{"formula": "Cd2HgS3", "sg": "Cc", "xc": "r²SCAN+rVV10", "incompressibility [GPa]": 63}
{"formula": "RhCr8", "sg": "I4/mmm", "xc": "DFT (r2SCAN)", "net spin moment [Bohr magnetons per atom]": 0.0}
{"formula": "Zn6IrNiSr2", "sg": "R-3m", "xc": "DFT (r2SCAN)", "density of states at the Fermi level [per eV per atom]": 0.40}
{"formula": "Cd2ZnSSe2", "sg": "Cmc21", "case": "+2.4% uniaxial strain along [100], other dimensions held", "xc": "DFT (r2SCAN)", "electron effective mass m* [m_e]": 0.12}
{"formula": "C4H14O6P2Sn", "sg": "P2_1/c", "xc": "r²SCAN+rVV10", "energy above the convex hull [meV/atom]": 133, "cohesive energy per atom [eV/atom]": 4.14, "crystallographic density D_x [g/cm3]": 2.18, "ΔE_f with SOC [eV/atom]": -0.758}
{"formula": "Ni2CoMg5O8", "sg": "P4/mmm", "xc": "MACE-MPA-0 (machine-learned potential)", "remark": "not the ground state", "atomic volume [A^3/atom]": 10}
{"formula": "Zn2MgNaF8", "sg": "C2/m", "xc": "hybrid DFT (HSE06)", "magnitude of the largest Zn magnetic moment within atomic spheres [μ_B]": 0.15}
{"formula": "lead monoxide", "sg": "P6_3mc", "xc": "hybrid DFT (HSE06)", "remark": "doubtful: it includes the strain energy of another functional's geometry", "enthalpy of formation [eV/atom]": -0.8, "experiment": "PbO (litharge, tetragonal, B10 type, P4/nmm): formation enthalpy -219.2 kJ/mol (298 K)"}
{"formula": "amorphous Ta53Nb47 oxide", "xc": "r²SCAN with HSE06's shift", "remark": "a learned potential made the glass", "calculated Tauc gap [eV]": 4.340, "refractive index at 633 nm": 2.079}
{"formula": "TbLiS2", "sg": "R-3m", "xc": "a photodiode's simulation (drift-diffusion, with HSE06's gap and AMSET on r²SCAN's bands)", "remark": "for evenly absorbed light, since the calculation absorbs none", "saturation current density J_sat [A/cm²]": 5680.8}
{"formula": "Al5P2As3", "sg": "Cm", "case": "at a pressure of 6 GPa", "xc": "MACE-MPA-0 (machine-learned potential)", "remark": "without LO-TO splitting", "highest Γ-point phonon frequency [cm⁻¹]": 440}
{"formula": "CrNaK2H6", "sg": "Fm-3m", "xc": "DFT (r2SCAN)", "energy above the convex hull [meV/atom]": 0.0, "cohesive energy per atom [eV/atom]": 2.34, "crystallographic density D_x [g/cm3]": 1.98}
{"formula": "Al3InZn4Ba2", "sg": "P-4m2", "xc": "DFT (r2SCAN)", "modulus of elasticity in shear [GPa]": 32.3, "elastic modulus [GPa]": 80.2, "Poisson's ratio (μ)": 0.24, "crystallographic density D_x [g/cm3]": 5.23, "bulk modulus [GPa]": 51.2, "universal elastic anisotropy (A_U)": 0.31}
{"formula": "scandium oxybromide", "sg": "Pnma", "xc": "r²SCAN+rVV10", "atomic volume [A^3/atom]": 21, "experiment": "ScOBr (Pmmn): volume 20.36 Å³/atom (293 K, diffraction)"}
{"formula": "ZnMgAgF6", "sg": "C2/c", "case": "T = 300 K", "xc": "DFT (r2SCAN)", "lattice thermal conductivity κ_L in the a direction [W/(m K)]": 4.0, "lattice thermal conductivity along [010] [W/(m K)]": 3.1, "lattice thermal conductivity along the c axis [W/(m K)]": 2.5}
{"formula": "amorphous Ta2O5", "case": "Os on Ta's site, mean over sites", "xc": "hybrid DFT (HSE06)", "remark": "this method missed its lab check; a learned potential made the glass; often inside a band", "vertical level position in the gap measured from E_V, charge change -2 to -3 [eV]": 4.94, "vertical (Franck–Condon) -2 → -3 transition level below the CBM [eV]": -0.05}
{"formula": "C9H8S3", "sg": "P2_12_12_1", "xc": "r²SCAN+rVV10", "energy above the convex hull [meV/atom]": 149, "cohesive energy per atom [eV/atom]": 4.85, "crystallographic density D_x [g/cm3]": 1.57}
{"formula": "In3NiMg", "sg": "P2_1/m", "xc": "DFT (r2SCAN)", "second-order elastic constant C46 [GPa]": -3.6}
{"formula": "copper germanium selenide", "sg": "Cc", "case": "antisite selenium on the germanium sublattice (Se_{Ge}), growth conditions giving the lowest defect formation energy", "xc": "r²SCAN with HSE06 band edges", "remark": "further charges may be stable", "formation energy with the Fermi level at midgap [eV]": 3.20}
{"formula": "C6H4Ag2AsNO6", "sg": "P2_1", "xc": "hybrid DFT (HSE06)", "calculated direct band gap [eV]": 2.03, "calculated SOC-corrected band gap [eV]": 2.01}
{"formula": "Ta4Cu2O11", "sg": "C2/c", "xc": "r²SCAN shifted to the HSE06 gap", "calculated absorption onset energy minus bandgap [eV]": 0.30, "direct absorption edge (α = 10 μm⁻¹) [eV]": 3.37, "direct absorption coefficient at 589 nm [per μm]": 0.00, "theoretical maximum power conversion efficiency of a 0.5 μm thick solar cell from direct absorption [%]": 6.0}
{"formula": "Ga2Hf4BC", "sg": "R3m", "case": "1/1 superlattice", "xc": "optB88-vdW", "remark": "doubtful: it includes the strain energy of another functional's geometry", "enthalpy of formation [eV/atom]": -0.7}
{"formula": "AlBN2", "sg": "Pmc21", "xc": "DFT (r2SCAN)", "atomic volume [A^3/atom]": 8}
{"formula": "GaNi7As2", "sg": "I4/mmm", "xc": "DFT (r2SCAN)", "plasma frequency [eV]": 4.19, "v_F,rms [×10⁵ m/s]": 5.05, "bulk resistivity × electron mean free path [×10⁻¹⁶ Ω m²]": 14.9, "smallest intraband plasma frequency [eV]": 4.02, "maximum Drude plasma frequency [eV]": 4.51, "resistivity–mean free path product along the best axis [×10⁻¹⁶ Ω m²]": 13.6}
{"formula": "AgPd4V", "sg": "Pmmm", "xc": "DFT (r2SCAN)", "mean-field transition temperature T_MF [K]": 522, "Curie–Weiss temperature [K]": -385, "magnon bandwidth W [meV]": 201}
{"formula": "UCaCsI6", "sg": "P-31c", "xc": "r²SCAN+U", "energy above the convex hull [meV/atom]": 15, "crystallographic density D_x [g/cm3]": 4.00}
{"formula": "SnHfS3", "sg": "Pnma", "case": "antisite tin on the sulfur sublattice (Sn_{S}), 4c lattice site at (0.17, 0.25, 0.49) in reduced coordinates", "xc": "hybrid DFT (HSE06)", "remark": "further charges may be stable", "trap level E_t − E_v (+1/0) [eV]": 1.08, "trap depth E_c − E_t (+1/0) [eV]": 0.59, "trap level E_t − E_v (0/-1) [eV]": 1.13, "trap depth E_c − E_t (0/-1) [eV]": 0.54, "trap level E_t − E_v (-1/-2) [eV]": 1.34, "trap depth E_c − E_t (-1/-2) [eV]": 0.33}
{"formula": "Fe2MoP12", "sg": "Pbcn", "xc": "DFT (r2SCAN)", "electron effective mass along b [m_e]": 0.44, "c-axis electron effective mass [m_e]": 0.63, "m_e* along a [m_e]": 1.5}
{"formula": "MnN2H6I2", "sg": "C2/m", "xc": "hybrid DFT (HSE06)", "calculated direct band gap [eV]": 4.33, "calculated SOC-corrected band gap [eV]": 4.25}
{"formula": "Y2NaRbF8", "sg": "Pmmm", "xc": "DFT (r2SCAN)", "density of states effective mass for electrons [m_e]": 0.64, "N_C (300 K) [cm⁻³]": 1.3e+19, "spacing of the two lowest CBs [eV]": 0.50, "effective mass of holes [m_e]": 3.7, "hole DOS effective mass [m_e]": 5.1, "valence band effective density of states N_v at 300 K [cm⁻³]": 2.9e+20}
{"formula": "Gd3SbO7", "sg": "Cmcm", "xc": "DFT (r2SCAN)", "largest sphere-integrated spin magnetisation [μ_B]": 6.88, "average spin splitting in the highest 1 eV of occupied states [eV]": 0.008, "avg. spin splitting (CBM to CBM + 1 eV) [eV]": 0.003, "energy change from the most favourable altermagnetic order to the most favourable competing order [meV per magnetic atom]": 0.0}
{"formula": "InMg2CuS4", "sg": "I-42m", "case": "T = 300 K", "xc": "DFT (r2SCAN)", "lattice contribution to the thermal conductivity along a within one grain of size 100 nm [W/(m K)]": 4.7, "b-axis κ_ph within one 100 nm crystallite [W/(m K)]": 4.7, "intragrain lattice thermal conductivity along c for a grain size of 100 nm [W/(m K)]": 2.8}